DFT results

## Ti3CS3 (P21/m)
r2SCAN meta-GGA results
K_0: 89 GPa

## C1 O2 (Pnma, orthorhombic), at 1 GPa
rVV10 results
remark: without LO-TO splitting
top zone-centre optical mode: 2326 1/cm
experiment: C1 O2 (alpha-C1 O2 (cubic), Pa-3): highest zone-centre phonon 2344 cm⁻¹ (film, 65 K, infrared transmission spectroscopy)

## Pt1 Zn2 Zr1 (F-43m, cubic)
HSE06 hybrid DFT results
density of electronic states g(E) within roughly 0.2 eV on either side of the Fermi level: 0.304 states/eV per atom
mean magnitude of the group velocity on the Fermi surface: 4.273 10⁵ m/s

## C1 N1 Ru1 Ti1 (R3m, rhombohedral)
r2SCAN meta-GGA results
calculated band gap: 0.00 eV